{"formula": "Ba4Ag", "sg": "P4/nbm", "xc": "DFT-r2SCAN", "ρ × λ (worst axis) [×10⁻¹⁶ Ω m²]": 48.2}
{"formula": "Fe3Mn3NiPd", "sg": "Cmme, no. 67", "xc": "DFT-PBEsol", "formation enthalpy [eV/atom]": 0.14}
{"formula": "C3La2Mn2", "sg": "C2/m, no. 12", "xc": "DFT-r2SCAN", "DOS at the Fermi level [per eV per atom]": 0.44}
{"formula": "WO3 (tungsten(VI) oxide)", "sg": "Cmcm, no. 63", "experiment": "WO3 (P21/c): volume = 13.24 Å³/atom (diffraction), formation enthalpy = -843.5 kJ/mol", "xc": "the learned potential PET-MAD, at its own relaxed structure and not DFT's", "mean atomic volume of the MLFF-optimized structure [Å³ per atom]": 12.60, "MLIP formation energy (MLIP-relaxed structures) [eV/atom]": -2.229, "energy relative to competing phases from a machine-learning potential at its own optimized geometries [meV per atom]": 81}